First-principles data

According to GGA-PBEsol, wolframite-type GaNbO₄ has a lowest zone-center optical phonon frequency (negative if imaginary) of 135.7 cm⁻¹, an orientationally averaged electronic relative permittivity εr,∞ of 5.494, a coefficient of linear expansion at 300 K averaged over the three principal axes of 5.213 10⁻⁶/K, a macroscopic Grüneisen parameter at 300 K of 1.073, an isobaric heat capacity Cp at T = 300 K of 112.86 J/(mol K) and a S(298.15 K) of 103.08 J/(mol K). At the GGA-PBEsol level, BeCd₂S₂Se [I4̄m2, tetragonal] shows a lowest zone-center optical phonon frequency (negative if imaginary) of 43.76 cm⁻¹, a coefficient of linear expansion at 300 K averaged over the three principal axes of 5.392 10⁻⁶/K, a macroscopic Grüneisen parameter at 300 K of 0.626, an isobaric heat capacity Cp at T = 300 K of 134.82 J/(mol K) and a S(298.15 K) of 192.60 J/(mol K). At the PET-OMAD-S (machine-learned potential) level, PtAu3 [P4/mmm] shows a lowest zone-center optical phonon frequency (negative if imaginary) of 59.42 cm⁻¹, a coefficient of linear expansion at 300 K averaged over the three principal axes of 13.93 10⁻⁶/K, a macroscopic Grüneisen parameter at 300 K of 3.132, an isobaric heat capacity Cp at T = 300 K of 101.52 J/(mol K) and a S(298.15 K) of 181.24 J/(mol K). At the r²SCAN level, CdPbTe₂ [R3̄m, rhombohedral] shows a lowest zone-center optical phonon frequency (negative if imaginary) of 36.53 cm⁻¹, a coefficient of linear expansion at 300 K averaged over the three principal axes of 24.29 10⁻⁶/K, a CTE perpendicular to c at 300 K of 22.73 10⁻⁶/K, an αc at 300 K of 27.40 10⁻⁶/K, a macroscopic Grüneisen parameter at 300 K of 2.642 and an isobaric heat capacity Cp at T = 300 K of 104.40 J/(mol K). According to GGA-PBEsol, PtPd2 [I4/mmm] has a lowest zone-center optical phonon frequency (negative if imaginary) of 118.5 cm⁻¹, a coefficient of linear expansion at 300 K averaged over the three principal axes of 9.359 10⁻⁶/K, a macroscopic Grüneisen parameter at 300 K of 2.293, an isobaric heat capacity Cp at T = 300 K of 76.83 J/(mol K) and a S(298.15 K) of 112.68 J/(mol K). According to r²SCAN, FeAsS [P21/c] (at 4.5 GPa) has a lowest zone-center optical phonon frequency (negative if imaginary) of 151.1 cm⁻¹, a coefficient of linear expansion at 300 K averaged over the three principal axes of 6.545 10⁻⁶/K, a macroscopic Grüneisen parameter at 300 K of 1.360, an isobaric heat capacity Cp at T = 300 K of 63.21 J/(mol K) and a S(298.15 K) of 59.25 J/(mol K). As measured, FeAsS (P21/c) at ambient pressure has a linear thermal expansion coefficient of 10.3 10⁻⁶/K (300 to 673 K, in situ synchrotron X-ray diffraction) and a standard entropy of 68.49 J/(mol K) (298.15 K, integrated low-temperature calorimetric heat capacity). As measured, FeAsS (arsenopyrite, P21/c) at ambient pressure has a heat capacity of 70.17 J/(mol K) (273 to 373 K, mean over 0-100 C). According to PET-OMAD-S (machine-learned potential), Al₄PAs₂Sb [R3m, rhombohedral] has a lowest zone-center optical phonon frequency (negative if imaginary) of 47.28 cm⁻¹, a coefficient of linear expansion at 300 K averaged over the three principal axes of 4.752 10⁻⁶/K, a macroscopic Grüneisen parameter at 300 K of 0.601, an isobaric heat capacity Cp at T = 300 K of 176.80 J/(mol K) and a S(298.15 K) of 221.52 J/(mol K). According to PET-OMAD-S (machine-learned potential), Sc2Y [I4/mmm] has a lowest zone-center optical phonon frequency (negative if imaginary) of 121.0 cm⁻¹, a coefficient of linear expansion at 300 K averaged over the three principal axes of 11.37 10⁻⁶/K, a macroscopic Grüneisen parameter at 300 K of 0.982, an isobaric heat capacity Cp at T = 300 K of 73.02 J/(mol K) and a S(298.15 K) of 115.05 J/(mol K). At the GGA-PBEsol level, SrMg₅P₄ [P3̄m1, trigonal] shows a lowest zone-center optical phonon frequency (negative if imaginary) of 87.99 cm⁻¹, an orientationally averaged electronic relative permittivity εr,∞ of 8.667, a coefficient of linear expansion at 300 K averaged over the three principal axes of 14.23 10⁻⁶/K, a macroscopic Grüneisen parameter at 300 K of 1.450, an isobaric heat capacity Cp at T = 300 K of 228.8 J/(mol K) and a S(298.15 K) of 272.9 J/(mol K). According to r²SCAN, CaIn₂P₂ [R3̄m, rhombohedral] has a lowest zone-center optical phonon frequency (negative if imaginary) of 65.69 cm⁻¹, a coefficient of linear expansion at 300 K averaged over the three principal axes of 10.10 10⁻⁶/K, a CTE perpendicular to c at 300 K of 9.636 10⁻⁶/K, an αc at 300 K of 11.03 10⁻⁶/K, a macroscopic Grüneisen parameter at 300 K of 1.177 and an isobaric heat capacity Cp at T = 300 K of 117.00 J/(mol K). At the r²SCAN level, InB₄P₄Sb [I4̄, tetragonal] shows a lowest zone-center optical phonon frequency (negative if imaginary) of 139.0 cm⁻¹, a coefficient of linear expansion at 300 K averaged over the three principal axes of 4.060 10⁻⁶/K, a macroscopic Grüneisen parameter at 300 K of 0.788, an isobaric heat capacity Cp at T = 300 K of 177.4 J/(mol K) and a S(298.15 K) of 161.8 J/(mol K). According to r²SCAN, RuSi [P4/nmm] has a lowest zone-center optical phonon frequency (negative if imaginary) of 148.0 cm⁻¹, a coefficient of linear expansion at 300 K averaged over the three principal axes of 5.910 10⁻⁶/K, a macroscopic Grüneisen parameter at 300 K of 1.387, an isobaric heat capacity Cp at T = 300 K of 43.82 J/(mol K) and a S(298.15 K) of 47.16 J/(mol K).